Ru2Ti (I4/mcm, tetragonal) by DFT (r2SCAN) (remark: doubtful: it includes the strain energy of another functional's geometry) → ΔHf 0.07 eV/atom
InIr3Tb2 (R-3m, rhombohedral) by DFT (r2SCAN) → atomic volume 19.1 Å^3/atom
AgLaSb2 (P4/nmm, tetragonal), 2 GPa by DFT (PBEsol) → modulus of rigidity (Hill average) 38.64 GPa, VRH-averaged elastic modulus E 99.75 GPa, stiffness matrix element C11 132.5 GPa, stiffness matrix element C12 65.62 GPa, stiffness matrix element C13 61.59 GPa, stiffness matrix element C33 89.33 GPa
Cu2CsCl3 (Cmcm, orthorhombic) by hybrid DFT (HSE06) → computed band gap Eg 3.44 eV [experiment: Cu2CsCl3 (Cmcm): optical gap 4.33 eV (film, 90 K, optical absorption)]
BiMg (P-3m1, trigonal) by r2SCAN+rVV10 → bulk modulus B0 36 GPa
Rb2AuSn (P-4m2) by r2SCAN with spin-orbit coupling → VBM spin splitting (r2SCAN) 0.000 meV, Rashba parameter at the VBM (r2SCAN) 0.00 eV Å, CBM spin splitting (r2SCAN) 8 meV, r2SCAN Rashba coefficient αR at the CBM 0.28 eV Å, fraction of the CBM spin texture along a single axis (r2SCAN) 50 %
GeSi (P63mc, hexagonal), temperature: 300, doping: 20 by r2SCAN's bands with HSE06's correction to the gap (with spin-orbit coupling) → computed Eg with SOC (negative values indicate band overlap) 0.99 eV
Al6Zn3Nb4Si3 (Pmm2, orthorhombic), (010) biaxial strain, ε = -1% by DFT (PBEsol) → lattice parameter a 3.666 Å, cell parameter along the b axis 7.514 Å, c 8.599 Å, ρ 5.705 g/cc, mean NN distance 2.618 Å, shortest center-to-vertex distance in the Zn coordination polyhedron 2.624 Å
Rh2MnV (Fm-3m, cubic) by DFT (PBE) → computed band gap Eg 0.00 eV
PtTl2Se2 (Pbam, orthorhombic) by DFT (r2SCAN) → ρ 9.54 g/cc, cohesive energy per atom 3.44 eV/atom
GaAlInP3 (P3m1) by DFT (PBEsol) → computed minimum direct band gap 1.058 eV
TlPb2Cl7 (C2/m), (20-1) surface by r2SCAN+rVV10 → surface energy γ 0.21 J/m²
Ba2SnTe3 (Pmn21) by r2SCAN+rVV10 → computed minimum direct energy gap 1.16 eV
Tl3Sr (Pm-3m, cubic) by DFT (r2SCAN) → ΔHf -0.31 eV/atom
InKOF2 (P4/mmm, tetragonal) by DFT (r2SCAN) → computed band gap Eg 2.39 eV
rock salt TaC (Fm-3m, cubic), biaxially strained by +1.6% in the (001) plane, cell otherwise fixed by DFT (PBEsol) → bulk resistivity × MFP, basal plane 7.059 10⁻¹⁶ Ω m², (ρλ)_c 7.051 10⁻¹⁶ Ω m², total energy per atom referenced to zero strain 14.80 meV per atom, ⟨σ∥⟩ (tension positive) 13.02 GPa
Bi2ThO4Te (P4/mmm) by DFT (r2SCAN) → computed band gap Eg 0.00 eV
InFeO3 (R3m, rhombohedral) by r2SCAN+U → ρ 6.14 g/cc, energy above the convex hull of competing phases 24 meV per atom
Np2CaB6 (Cmmm, orthorhombic) by DFT (r2SCAN) → maximum local magnetic moment 2.98 μB, saturation magnetization 0.76 T, abs(P(EF)) 27 %, energy gain of the FM state over the most stable alternative spin configuration 9.3 meV per magnetic atom
InLiO, (110) film, about 9 Å thick (on the ordered crystal's own axes), with Au for the outermost In by DFT (PBE) → mean NN distance 2.081 Å, z_max − z_min of the atomic positions 6.440 Å, substituent–host NN distance in the slab 2.264 Å
Ru2LaSi2 (Fmmm, orthorhombic) by DFT (PBEsol) → ΘD (elastic) 411.2 K [experiment: Ru2LaSi2 (I4/mmm): Debye temperature 320 K (polycrystal, calorimetric, low-temperature specific heat)]
Ti3WHfC5 (R3m, rhombohedral), uniaxial strain ∥ [0001]: +2% by PET-OMAD-S (machine-learned potential) → total energy per atom referenced to zero strain 4.369 meV per atom, uniaxial stress σ (positive in tension) 6.918 GPa
2H-SnS2 (P-3m1), +2% biaxial strain in the (0001) plane by optB86b-vdW → computed band gap Eg 0.98 eV [experiment: unstrained SnS2 (P-3m1): band gap 2.14 eV (300 K, optical absorption)]
NbBa2KS4F2 (P-1, triclinic) by r2SCAN+rVV10 → computed Kane energy parameter of the lowest vertical band-to-band transition 0.56 eV